Calculated properties

## triclinic BaGa2GeS6 (P1)
r²SCANh results
computed min. direct gap: 3.94 eV
crystallographic density Dx: 3.82 g/cm^3
signed distance to the hull of all other phases (positive above): -9 meV/atom
lab value: BaGa2GeS6 (trigonal, R3): band gap = 3.26 eV, density = 3.902 g/cm³ (calculated from lattice parameters, X-ray)

## double perovskite Ca2MgOsO6
r²SCAN results
crystallographic density Dx: 5.67 g/cm^3
signed distance to the hull of all other phases (positive above): -48 meV/atom
cohesion energy: 5.57 eV atom⁻¹
density of states at the Fermi energy: 0.34 per eV per atom

## trigonal PdGeTeO6 (P312)
r²SCAN results
magnetic moment: 0.00 μB per atom

## orthorhombic Nb2IrCu (Pmm2)
PBEsol results
min. optical phonon freq. at Γ (imag. as negative): 74.99 cm⁻¹

## tetragonal Ba4Fe2Te4I5 (I4/m)
r²SCAN+rVV10 results
crystallographic density Dx: 5.31 g/cm^3
signed distance to the hull of all other phases (positive above): 22 meV/atom
cohesion energy: 3.88 eV atom⁻¹

## scheelite-type NaO4I (I41/a)
PBEsol results
bulk modulus B: 31 GPa

## monoclinic AgAuF8 (C2/m)
PBE results
crystallographic density Dx: 4.71 g/cm^3
signed distance to the hull of all other phases (positive above): 16 meV/atom
cohesion energy: 2.38 eV atom⁻¹

## B20 PtAl
PBEsol results
intrinsic (phonon-limited) resistivity along the easy transport direction at 300 K: 24.77 uOhm cm
ρ_max/ρ_min over crystal directions: 1.00
resistivity due to phonon scattering at 77 K, calculated with Ziman's formula: 4.32 uOhm cm
temperature coefficient of the phonon-limited resistivity at 300 K: 0.36 % per K
Drude relaxation time at 300 K: 25.6 fs
Drude plasma frequency ωp from PBEsol: 2.78 eV

## cubic perovskite CaNiH3
AM05 results
density of electronic states g(E) within roughly 0.2 eV on either side of the Fermi level: 0.165 states/eV per atom

## orthorhombic Ra2NdFeO5 (Ima2)
r²SCAN+U results
remark: 4f moments left out
maximum local moment m_max: 3.68 Bohr magnetons
magnetic polarization J: 0.00 T
min(E_non-FM) − EFM: -6 meV per magnetic atom

## rhombohedral Sb2Se3 (R-3m)
PET-MAD-S 1.6+D3(BJ) (machine-learned potential) results
volume: 27.1 Å³/atom
lab value: Sb2Se3 (Pnma): volume = 26.92 Å³/atom (diffraction)

## hexagonal CaScSiH (P-6m2)
r²SCAN results
density of electronic states g(E) within roughly 0.2 eV on either side of the Fermi level: 0.078 states/eV per atom

## rhombohedral YbMg(CO3)2 (R-3)
r²SCAN results
crystallographic density Dx: 4.91 g/cm^3
signed distance to the hull of all other phases (positive above): 39 meV/atom
cohesion energy: 5.88 eV atom⁻¹

## hexagonal CaMgGa (P-62m)
r²SCAN results
volume: 24.2 Å³/atom

## orthorhombic TiTcO4 (Cmmm)
r²SCAN+U results
maximum local moment m_max: 1.62 Bohr magnetons
magnetic polarization J: 0.00 T
min(E_non-FM) − EFM: -89 meV per magnetic atom

## monoclinic Ca2La2S5 (C2/m)
PBE results
magnetic moment: 0.00 μB per atom